Calculated properties

Be2Ta [P6/mmm] was studied in PBEsol, where its DOS within ~0.2 eV of EF equals 0.315 states/eV per atom, its average Fermi velocity equals 5.495 10⁵ m/s, its free-carrier plasma energy averaged over all directions equals 4.950 eV, its Drude ħω_p (ab-plane component) equals 3.602 eV, its c-axis Drude plasma frequency equals 6.897 eV and its orientationally averaged ρλ figure of merit equals 11.96 10⁻¹⁶ Ω m². Tb (0001) grown on Dy (0001) was studied in r2SCAN+rVV10, where its separation work equals 2.51 J m⁻², its minimum distance across the interface d_min equals 3.51 Å and its CPD equals 0.00664 eV. AcCuF6 [C2/m] was studied in r²SCAN (remark: doubtful), where its hole conductivity effective mass (directional harmonic mean) equals 2.573 m_0. Within r2SCAN+U, Cr(BF4)2 [C2/c] (T/K = 300) is found to have a κL at 100 nm grain size of 0.93 W/(m K), a lattice thermal diffusivity (D_lat) of 0.41 mm²/s and a constant-volume heat capacity of 2.35 MJ/(m³ K). Y3Mg3PdGe2 [P-62m] was studied in r²SCAN, where its average volume per atom equals 22 Å3/atom. Within r2SCAN+rVV10, guanine (C5H5N5O) is found to have a N 2p orbital occupancy per atom of 3.6 and a normalized first moment of the occupied N 2p projected density of states about the VBM of -5.17 eV. InGaAs2 (100) [zincblende (110)] grown on ScNiSb (110) was studied in r2SCAN+rVV10, where its separation work equals 2.08 J m⁻², its minimum distance across the interface d_min equals 2.40 Å and its potential step due to the interface dipole equals 0.45 eV. MoSn2S4Se2 [C2/m] was studied in rev-vdW-DF2, where its net magnetization equals 0.1 μB per atom. Within WC, GeSi2 [P-3m1] (biaxially strained by +1% in the (0001) plane) is found to have an average volume per atom of 21 Å3/atom. Within r²SCAN, Ca2Au5Si2 [P4/mmm] is found to have a hyperbolic spectral bandwidth Δ(ħω) of 0.00 eV and a mean imaginary dielectric constant ε₂ due to interband transitions at wavelengths of 800 to 2500 nm of 32. Within r²SCAN, Ca2Ni12Si7 [P-6] is found to have an interband ε2 at 0.5 eV of 97, an interband ε2 at 0.75 eV of 68, an interband ε2 at 1 eV of 41, an interband ε2 at 1.25 eV of 25, an interband ε2 at 1.5 eV of 24 and an interband ε2 at 2 eV of 15. YPd12Bi3 [P4/mmm] was studied in r²SCAN, where its ρ equals 12.02 g/cm^3, its signed distance to the hull of all other phases (positive above) equals 16 meV per atom, its cohesive energy of the solid equals 4.15 eV atom⁻¹ and its density of states at the Fermi energy equals 0.51 per eV per atom. SrGa2O4 [Fd-3m] was studied in r²SCAN, where its hole conductivity effective mass (directional harmonic mean) equals 2.698 m_0, its Hill-averaged shear modulus GH equals 26.29 GPa, its Young's modulus (Voigt–Reuss–Hill average) equals 74.61 GPa, its elastic constant C11 equals 161.5 GPa, its elastic constant C12 equals 149.4 GPa and its elastic constant C44 equals 61.57 GPa. Within r²SCAN, Ni2Ta11Se8 [Pnnm] is found to have a net magnetization of 0.0 μB per atom. epsilon-FeSi was studied in revPBE, where its isotropic modulus of rigidity equals 138 GPa, its E (polycrystalline average) equals 340 GPa, its isotropic Poisson's ratio equals 0.230, its elastic constant C11 equals 372 GPa, its elastic constant C12 equals 130 GPa and its elastic constant C13 equals 130 GPa. Experimentally, it has a shear modulus of 116.5 GPa (ultrasonic interferometry with synchrotron X-rays), a Young's modulus of 310 GPa, a C11 of 316.7 GPa (single crystal, 300 K) and a C12 of 105.8 GPa (single crystal, 6.5 K, ultrasonic pulse-echo). Within r²SCAN, YbNb(PO4)2 [C2/m] is found to have an absolute value of the spin moment μS at the Yb site (SOC included) of 0.30 μB, an absolute value of the spin moment μS at the Nb site (SOC included) of 0.67 μB and a total spin moment (SOC included) of 1.11 μB per formula unit. Within r2SCAN+U+rVV10, CsAgCrCl6 [C2] is found to have a computed direct band gap of 0.68 eV. Within SevenNet-l3i5 (machine-learned potential), the Rh_V defect in A15 V3Au (1 out of 24) is found to have a substitution energy E_sub of -0.8 eV. The (0 1 0) facet of OsTe2 [Pnnm] (6.4 Å thick layer) was studied in HSEsol, where its surface electron affinity equals 4.7 eV. The (121) surface of ScVO3 [Pnma] was studied in r2SCAN+U, where its anion-site hydrogen adsorption energy ΔE_ads equals -0.27 eV. Ta3Mo5 [P2/m] was studied in r²SCAN, where its DOS(EF) (with SOC) equals 0.48 per eV per atom. Within r²SCAN, Ba2GaVO6 [Fm-3m] (remark: without LO-TO splitting) is found to have a top zone-centre optical mode of 727 cm-1. Within TM, the (11-20) facet of LaLuO3 [P63/mmc] (7.6 Å thick layer) (remark: doubtful: it includes the strain energy of another functional's geometry) is found to have a surface energy σ of 1.2 J m⁻². BaMnTeO6 [P312] was studied in r2SCAN+U shifted to the HSE06 gap, where its refractive index perpendicular to the c axis at 589 nm equals 2.07 and its refractive index along the c axis at 589 nm equals 1.94.